Simulation summary

IrLi4O6Ti in C2 by HSE06 -> magnitude of the largest Ir magnetic moment within atomic spheres 0.51 μB
Br8Fe2KRb in P-1 by HSE06 -> magnitude of the largest Fe magnetic moment within atomic spheres 3.93 μB, magnitude of the largest Br magnetic moment within atomic spheres 0.14 μB
double perovskite barium manganese tungstate by HSE06 -> magnitude of the largest Mn magnetic moment within atomic spheres 4.26 μB; vs experiment: ordered moment = 4.5 μB (for Mn, give or take 0.1, at 2 K, by neutron diffraction, on a powder)
O12TaY6 in R-3 by HSE06 -> magnitude of the largest O magnetic moment within atomic spheres 0.45 μB
IrO6Ra2Rb in P2_1/c by HSE06 -> magnitude of the largest Ir magnetic moment within atomic spheres 0.80 μB, magnitude of the largest O magnetic moment within atomic spheres 0.19 μB
O8S2TlV in R-3 by HSE06 -> magnitude of the largest V magnetic moment within atomic spheres 1.58 μB
Ag6PtF12 in R-3 by HSE06 -> magnitude of the largest Ag magnetic moment within atomic spheres 0.22 μB
Ag2Mn(BO3)2 in R-3 by HSE06 -> magnitude of the largest Mn magnetic moment within atomic spheres 2.69 μB
KSbO3-type Ir3La3O11 by HSE06 -> magnitude of the largest Ir magnetic moment within atomic spheres 0.62 μB, magnitude of the largest O magnetic moment within atomic spheres 0.24 μB
LiO2Ru in Pnnm by HSE06 -> magnitude of the largest Ru magnetic moment within atomic spheres 0.24 μB
Br2F5K3V2 in I4/mmm by HSE06 -> magnitude of the largest V magnetic moment within atomic spheres 2.24 μB
F3InMn in Ama2 by HSE06 -> magnitude of the largest Mn magnetic moment within atomic spheres 4.11 μB
AgF2 (silver difluoride) in Cmce by HSE06 -> magnitude of the largest Ag magnetic moment within atomic spheres 0.60 μB; vs experiment: AgF2 (Pbca): ordered moment = 0.7 μB (for Ag)
AgCl6MnY in P-31c by HSE06 -> magnitude of the largest Mn magnetic moment within atomic spheres 4.50 μB
BaMgWF7 in P21/c by HSE06 -> magnitude of the largest W magnetic moment within atomic spheres 1.46 μB
BrN2Sr2 in C2/c by HSE06 -> magnitude of the largest N magnetic moment within atomic spheres 0.14 μB
Ag3Cl2F3 in Cm by HSE06 -> magnitude of the largest Ag magnetic moment within atomic spheres 0.48 μB, magnitude of the largest Cl magnetic moment within atomic spheres 0.22 μB, magnitude of the largest F magnetic moment within atomic spheres 0.13 μB
NbSe4Ta2Te2 in P3m1 by HSE06 -> magnitude of the largest Nb magnetic moment within atomic spheres 0.62 μB, magnitude of the largest Ta magnetic moment within atomic spheres 0.51 μB
Ba2CoTeO6 in C2/m by HSE06 -> magnitude of the largest Co magnetic moment within atomic spheres 2.65 μB
Br5MnNp in C2/c by HSE06 -> magnitude of the largest Mn magnetic moment within atomic spheres 4.45 μB, magnitude of the largest Np magnetic moment within atomic spheres 3.78 μB
BaLa3Cr3TiO12 in Pmmm by HSE06 -> magnitude of the largest Cr magnetic moment within atomic spheres 2.37 μB
Mn2IBr2F in P3m1 by HSE06 -> magnitude of the largest Mn magnetic moment within atomic spheres 4.53 μB
CaCoGe2O6 in C2/c by HSE06 -> magnitude of the largest Co magnetic moment within atomic spheres 2.63 μB; vs experiment: ordered moment = 3.28 μB (for Co, 1.4 K, neutron powder diffraction)
Cl6GeMnRb2 in Fm-3m by HSE06 -> magnitude of the largest Mn magnetic moment within atomic spheres 4.45 μB
CrO8P2Ra in C2/m by HSE06 -> magnitude of the largest Cr magnetic moment within atomic spheres 1.72 μB
FeGe2O7Sm in P2_1/c by HSE06 (remark: 4f moments left out) -> magnitude of the largest Fe magnetic moment within atomic spheres 3.95 μB, magnitude of the largest O magnetic moment within atomic spheres 0.13 μB
NaAg2IrBr8 in P-1 by HSE06 -> magnitude of the largest Ag magnetic moment within atomic spheres 0.28 μB, magnitude of the largest Br magnetic moment within atomic spheres 0.17 μB
Ba4Na2O11Tc2 in Amm2 by HSE06 -> magnitude of the largest Tc magnetic moment within atomic spheres 0.51 μB
Mg2FeNb2O8 in C2/c by HSE06 -> magnitude of the largest Fe magnetic moment within atomic spheres 3.44 μB
CoO2 (cobalt dioxide) in C2/m by HSE06 -> magnitude of the largest Co magnetic moment within atomic spheres 0.90 μB, magnitude of the largest O magnetic moment within atomic spheres 0.10 μB